{"compound": "ilmenite-type ZnSnO3", "system": "H in an interstitial position, under the most favorable growth conditions for the defect", "method": "r²SCAN with HSE06 band edges", "formation energy with Fermi level at valence band top (charge +1) [eV]": -2.02, "formation energy with Fermi level at valence band top (charge 0) [eV]": 1.31}
{"compound": "pyrite-type ZnO2", "method": "r2SCAN meta-GGA", "mean on site force constant (Zn) [N/m]": 143, "mean on site force constant (O) [N/m]": 232}
{"compound": "La6CuIn5", "space_group": "Cmmm, orthorhombic", "method": "r2SCAN meta-GGA", "electrons per atom (filled shells, In 5s)": 1.2, "band centre from the Fermi level (filled shells, In 5s) [eV]": -5.32, "electrons per atom (filled shells, In 5p)": 2.0, "band centre from the Fermi level (filled shells, In 5p) [eV]": -1.39}
{"compound": "C20H40Ag2N2O6S8", "space_group": "P-1, triclinic", "method": "r²SCAN+rVV10", "hole mass (at 3° from [110]) [m_e]": 3.2, "hole mass (at 18° from the normal to the ab plane) [m_e]": 7.4, "hole mass (at 19° from [1−10]) [m_e]": 14}
{"compound": "ZnS", "space_group": "P3m1, trigonal", "system": "at 600 kelvin", "method": "r2SCAN meta-GGA", "frequency below which heat is carried in 100 nm grains (50%) [cm-1]": 69, "frequency below which heat is carried in 100 nm grains (90%) [cm-1]": 136}
{"compound": "SbBO3", "space_group": "C2/c, monoclinic", "method": "r²SCAN+rVV10", "electron density of states mass [m_e]": 5.8, "effective density of conduction states at 300 K [per cm³]": 3.5e+20, "distance to the next conduction band [eV]": 0.10, "hole mass [m_e]": 4.6, "hole density of states mass [m_e]": 13, "effective density of valence states at 300 K [per cm³]": 1.2e+21}
{"compound": "Zn2P2Se6", "space_group": "R-3, rhombohedral", "system": "conduction electrons", "method": "r²SCAN + spin-orbit coupling", "Seebeck coefficient at 600 K (doping 1e+18 per cm³) [μV/K]": -414, "Seebeck coefficient at 600 K (doping 1e+19 per cm³) [μV/K]": -225, "Seebeck coefficient at 600 K (doping 1e+20 per cm³) [μV/K]": -106, "Seebeck coefficient at 600 K (doping 1e+21 per cm³) [μV/K]": -89}
{"compound": "Sc4AsPTe2", "space_group": "P2/m", "method": "r2SCAN meta-GGA", "mean interband ε2 from 800 to 2500 nm": 4.4}
{"compound": "monoclinic Bi4Ti3O12", "system": "substitutional Cl on the O site, on the 2a site, fractional coordinates 0.22, 0.3, 0.19", "method": "r²SCAN with HSE06 band edges", "remark": "further charges may be stable", "unpaired electrons (charge +1)": 0.00, "unpaired electrons (charge 0)": 1}
{"compound": "MnNi3S4", "space_group": "P-43m, cubic", "system": "in the ZnNi3S4 lattice", "method": "HSE06 hybrid DFT", "calculated band gap [eV]": 0.0}
{"compound": "BaZn2P2", "space_group": "P-3m1, trigonal", "method": "r2SCAN meta-GGA", "energy above hull [meV/atom]": 43, "cohesive energy [eV/atom]": 3.15, "density [g/cm³]": 4.96}
{"compound": "Ag2MnS3", "space_group": "Cc", "method": "r2SCAN meta-GGA", "net moment [μB per atom]": 0.5}
{"compound": "HfOSe", "space_group": "P4/nmm", "method": "PET-OMat-S+D3(BJ) (machine-learned potential)", "volume [Å³ per atom]": 14}
{"compound": "defect chalcopyrite CdGa2Se4", "method": "r2SCAN meta-GGA", "shear modulus [GPa]": 21, "Young's modulus [GPa]": 53}
{"compound": "PtAu5", "space_group": "C2/m, monoclinic", "method": "r2SCAN meta-GGA", "unscreened plasma energy of free electrons [eV]": 7.21, "least unscreened plasma energy over polarisations [eV]": 6.64, "plasmonic quality −ε1/ε2 at 633 nm": 0.67, "sunlight absorbed by an opaque piece [%]": 30, "daylight through a 10 nm film [%]": 32, "mean interband ε2 from 800 to 2500 nm": 21}
{"compound": "Ti6CO2N3", "space_group": "C2/m, monoclinic", "method": "r2SCAN meta-GGA", "remark": "metallic, and in good metals electrons carry most of the heat", "bulk over shear modulus": 1.62, "longitudinal sound speed [km/s]": 9.44, "transverse sound speed [km/s]": 5.50, "mean sound speed [km/s]": 6.10, "Debye temperature [K]": 851, "minimum lattice thermal conductivity [W/(m K)]": 2.5}
{"compound": "rock-salt ZrN", "space_group": "Fm-3m", "method": "r2SCAN meta-GGA", "volume [Å³ per atom]": 12, "experiment": "volume = 11.99 Å³/atom (diffraction)"}
{"compound": "TaMoO4", "space_group": "I41md", "method": "r²SCAN+U and HSE06", "largest shear thickness coupling k2 [%]": 6.6, "largest clamped film e31f [C/m²]": 1.84, "largest harvesting figure [GPa]": 12.0}
{"compound": "Ni2RhIn", "space_group": "F-43m, cubic", "system": "(110) face", "method": "r2SCAN meta-GGA", "surface energy [J/m²]": 1.5}
{"compound": "RbNa2Fe3(P2O7)2Cl", "space_group": "C2/c, monoclinic", "method": "r²SCAN+U", "bulk modulus [GPa]": 64}
{"compound": "Sb/GaSb (110) contact", "method": "r2SCAN meta-GGA", "interface energy [J/m²]": 0.49}
{"compound": "Ba2Zn2Bi3", "space_group": "Cmcm, orthorhombic", "method": "r²SCAN+rVV10", "volume [Å³ per atom]": 31}
{"compound": "(H3O)4(SO4)2·9H2O", "space_group": "Cm, monoclinic", "method": "r²SCAN+rVV10", "mean Bader basin volume (H) [Å³]": 1.5, "mean Bader basin volume (S) [Å³]": 3.5, "mean Bader basin volume (O) [Å³]": 17.9}
{"compound": "tetragonal CuAlSe2 (110)/cubic LuNiSb (110) junction", "method": "r²SCAN+rVV10", "work of separation [J/m²]": 1.24, "shortest distance across [Å]": 2.35, "interface dipole [eV]": 0.983}
{"compound": "LiSr2AuO4", "space_group": "P4/mmm, tetragonal", "system": "(001) biaxial strain, ε = -2%", "method": "WC", "hole mass (harmonic mean over directions) [m_e]": 1.274}
{"compound": "SrSnSe2", "space_group": "P4/mmm, tetragonal", "method": "DFT-LDA", "remark": "doubtful: it includes the strain energy of another functional's geometry", "energy relative to the Cm structure [meV/atom]": -6.68}
{"compound": "Y2Pd4Au3", "space_group": "C2/m, monoclinic", "method": "r2SCAN meta-GGA", "calculated band gap [eV]": 0.0}
{"compound": "YZr3Al8", "space_group": "P3m1", "method": "r2SCAN meta-GGA", "reflectance (450 nm) [%]": 54, "reflectance (550 nm) [%]": 55, "reflectance (633 nm) [%]": 55, "reflectance (650 nm) [%]": 55}
{"compound": "Ta2NiSe6", "space_group": "C2/m", "method": "r²SCAN+rVV10", "elastic constant (C46) [GPa]": -6.6}
{"compound": "ZrTiS4", "space_group": "P2/m", "method": "r²SCAN+rVV10", "volume [Å³ per atom]": 21}
{"compound": "Cd5Zn3SSe7", "space_group": "R3m, rhombohedral", "system": "neutral Se monovacancy (site 2 of 7), 48-atom supercell, referenced to the pure elements", "method": "DFT (PBEsol)", "defect formation energy [eV]": 2.4}
{"compound": "LaZn", "space_group": "Cmcm", "method": "r2SCAN meta-GGA", "volume [Å³ per atom]": 27, "experiment": "LaZn (Pm-3m): volume = 26.37 Å³/atom (diffraction)"}